First-principles data

MgScAlTiO6 (space group No. 146) by hybrid DFT (HSE06) => theoretical bandgap energy 5.34 eV
Sc5Ir6Sn (space group No. 71) by DFT (r2SCAN) => EFG tensor eigenvalue Vzz for Sn 1.12 ×10²¹ V/m², EFG asymmetry parameter η at the Sn site 0.33
CsDyS2 (space group P63/mmc), holes by r2SCAN with spin–orbit coupling => S (600 K, doping 1e+18 cm⁻³) 680 μV/K, S (600 K, doping 1e+19 cm⁻³) 482 μV/K, S (600 K, doping 1e+20 cm⁻³) 288 μV/K, S (600 K, doping 1e+21 cm⁻³) 128 μV/K
TmNi2Ge2 (space group No. 139) by DFT (r2SCAN) => ΔEf -0.70 eV/atom
Cd5Se2STe2 (space group No. 44) by LMBJ => hole conductivity effective mass (directional harmonic mean) 0.538 m_0
HfNi6Si4 (space group R-3m), (02-21) surface by DFT (r2SCAN) => E_surf 1.92 J/m²
CaScF5 (space group No. 71) by hybrid DFT (HSE06) => theoretical minimum vertical gap between the valence and conduction bands 9.06 eV, theoretical band gap with SOC 9.06 eV
Pr4CoBr5 (space group No. 12) by r2SCAN+rVV10 => shortest Pr–Co bond length 2.76 Å, shortest Pr–Br bond length 3.01 Å
MgSnSi4O10 (space group No. 130) by DFT (r2SCAN) => Sn 5s PDOS per atom integrated over occupied states 1.8, barycentre of the filled part of the Sn 5s band referenced to the valence band edge Ev -3.66 eV, Sn 5p PDOS per atom integrated over occupied states 1.0, barycentre of the filled part of the Sn 5p band referenced to the valence band edge Ev -3.31 eV, Si 3p PDOS per atom integrated over occupied states 0.9, barycentre of the filled part of the Si 3p band referenced to the valence band edge Ev -6.00 eV
MnIr3Zn2 (space group Cmmm) by DFT (r2SCAN) => mean Mn Bader volume 9.0 Å^3, mean Ir Bader volume 17.7 Å^3, mean Zn Bader volume 9.6 Å^3
Nb2Se3 (space group No. 12) by r2SCAN+rVV10 => average volume per atom 22.5 Å3/atom; vs experimental value: Nb2Se3 (P21/m): volume = 20.02 Å³/atom (diffraction)
Ti11SnN11 (space group No. 123) by DFT (r2SCAN) => total magnetic moment per atom 0.00 Bohr magnetons per atom